First-principles data

Formula; Space group; Case; measured; Theory; Remark; Result
tetragonal ScGeSe; P4/nmm; -; -; HSE06; -; theoretical VBM–CBM gap 0.00 eV
In3GaAs3P; P4/mmm; -; -; r²SCAN; -; "reflectivity at 589 nm 55.40 %; refractive index n (λ = 589 nm) 5.209; absorption index k at 589 nm 2.857; refractive index n (λ = 193 nm) 0.918; absorption index k at 193 nm 1.692"
hexagonal lanthanum oxide; P-3m1; lanthanum–oxygen divacancy; -; r²SCAN; v_La–v_O(-5) may not be converged; complex binding energy (> 0 is attractive) for V_La (q = -3) + V_O (q = -2) ⇌ (V_La–V_O) (q = -5) -0.53 eV
β-silver selenide; -; -; -; r²SCAN; -; "interband ε2 at 3 eV 14; interband ε2 at 5 eV 8.6"
tetragonal SrMnGa2Ge; P4/mmm; -; -; r²SCAN; -; "reflectance dip wavelength 530 nm; reflectance at the dip 48 %"
orthorhombic NiAu2CuSn2; Immm; under 4 GPa pressure; -; HSE06; -; lowest optical-branch frequency at the BZ center (negative for an imaginary mode) 49.33 cm^-1
orthorhombic Ca5In2Bi6; Pbam; -; -; r²SCAN+rVV10; -; "average Bader charge of Ca 1.39 e; average Bader charge of In 0.12 e; average Bader charge of Bi -1.20 e"
Pb3SnBr6Cl2; C2/m; -; -; r²SCAN+rVV10; -; "density-of-states mass of conduction electrons 0.49 m0; effective DOS Nc (T = 300 K) 8.6e+18 per cm³; splitting between the lowest and second-lowest conduction bands 0.12 eV; hole eff. mass 1.2 m0; valence band DOS mass 1.3 m0; hole effective density of states (Nv) at 300 K 3.8e+19 per cm³"
tetragonal PdPt15Cu4; P4/mmm; -; -; r²SCAN; -; DOS at the Fermi level (SOC included) 0.90 per eV per atom
inverse spinel zinc orthostannate; Imma; -; Zn2SnO4 (spinel, Fd-3m): density = 6.393 g/cm³ (X-ray density); r²SCAN; -; "energy above the hull (EAH) 19 meV per atom; cohesive energy Ec 4.23 eV per atom; crystallographic density Dx 6.42 g/cc; formation energy with SOC -1.714 eV per atom"
cubic EuPd3S4; Pm-3n; -; EuPd3S4 (cubic, charge-ordered NaPt3O4-derived, Pm-3): bulk modulus = 109.7 GPa (300 K, synchrotron powder XRD); r²SCAN; -; bulk modulus 106 GPa
stannite-type Cu2CoSiS4; -; -; -; r²SCAN; -; constant-volume specific heat capacity at 298 K 0.509 J g⁻¹ K⁻¹
hexagonal Pd5Al3; P63/mcm; neutral Pd vacancy (8-fold site), supercell of 32 atoms, under aluminum-rich conditions; -; MACE-MPA-0 (machine-learned potential); -; defect formation energy 0.12 eV
ilmenite-type magnesium metagermanate; -; -; MgGeO3 (Pbca): optical gap = 5.68 eV (polycrystal, 295 K, diffuse reflectance); HSE06; -; theoretical Eg^dir 6.08 eV
hexagonal VB2(10-12)/triclinic In4Sn3O12(001) Schottky contact; -; -; -; r²SCAN+rVV10 with HSE06 band edges; this method failed a lab check: a barrier's change between two metals on one substrate; "Schottky barrier Φn -0.47 eV; Schottky barrier Φp 3.25 eV"
orthorhombic Hf2Co3Pt3; Pmmm; -; -; r²SCAN; -; (Vxx − Vyy)/Vzz at the Hf site 0.93